The first ionization energy is 831 kJ/mol for Sb, 869 kJ/mol for Te, 1008 kJ/mol for I and 1170 kJ/mol for Xe.